DFT results

Calculations on orthorhombic Cs3Cd(NO3)I4 (space group Pnma, no. 62) with r²SCAN + spin-orbit coupling yield a r2SCAN gap with the coupling of 3.35 eV.
With r²SCAN + spin-orbit coupling, we obtain for monoclinic C12H12N2S2 (space group P2_1/c, no. 14) a r2SCAN gap with the coupling of 2.92 eV.
With r²SCAN + spin-orbit coupling, we obtain for orthorhombic AgBi3O4Cl2 (space group Amm2, no. 38) a r2SCAN gap with the coupling of 1.85 eV.
Calculations on monoclinic C14H10BrNO2 (space group Cc, no. 9) with r²SCAN + spin-orbit coupling yield a r2SCAN gap with the coupling of 3.04 eV.
With r²SCAN + spin-orbit coupling, we obtain for Rb3AcTa2O8 (space group P-3m1) a r2SCAN gap with the coupling of 4.65 eV.
Calculations on Sr(NH2)2 (space group P21/c) with r²SCAN + spin-orbit coupling yield a r2SCAN gap with the coupling of 2.81 eV.
With r²SCAN + spin-orbit coupling, we obtain for calcium ferrite-type strontium indate a r2SCAN gap with the coupling of 2.59 eV. In the lab, it shows a band gap of 3.8 eV (orthorhombic, powder, UV-vis diffuse reflectance).
Calculations on monoclinic TlBiW2O8 (space group C2/c, no. 15) with r²SCAN + spin-orbit coupling yield a r2SCAN gap with the coupling of 2.82 eV.
Calculations on tetragonal TcAlSi (space group P4/nmm, no. 129) with r²SCAN + spin-orbit coupling yield a r2SCAN gap with the coupling of 0.73 eV.
Calculations on orthorhombic Cs2NaInBi2 (space group Ibam, no. 72) with r²SCAN + spin-orbit coupling yield a r2SCAN gap with the coupling of 0.21 eV.
Calculations on monoclinic potassium fluoroselenite (KSeO2F) (space group P2_1/m, no. 11) with r²SCAN + spin-orbit coupling yield a r2SCAN gap with the coupling of 3.85 eV.
Calculations on rhombohedral CaAl2As2O7 (space group R32, no. 155) with r²SCAN + spin-orbit coupling yield a r2SCAN gap with the coupling of 4.69 eV.